Calculated properties

indium monosulfide (InS) (R-3m, rhombohedral) was studied in PBEsol on HSE06 bands + SOC (remark: doubtful), where its isotropically averaged electron mobility μe at 300 K equals 586.1 cm²/Vs, its electron mobility perpendicular to the c axis at 300 K equals 519.9 cm²/Vs, its c-axis component of the electron mobility tensor at 300 K equals 718.5 cm²/Vs, its orientation-averaged mobility of holes at 300 K equals 74.84 cm²/Vs, its μh,ab (300 K) equals 22.37 cm²/Vs and its c-axis hole mobility at 300 K equals 179.8 cm²/Vs. When InS (Pnnm) is measured, the electron mobility is 50 cm²/(V s) (single crystal, 295 K, Hall mobility, Hall effect). When InS (orthorhombic, Pnnm) is measured, the electron mobility is 50 cm²/(V s).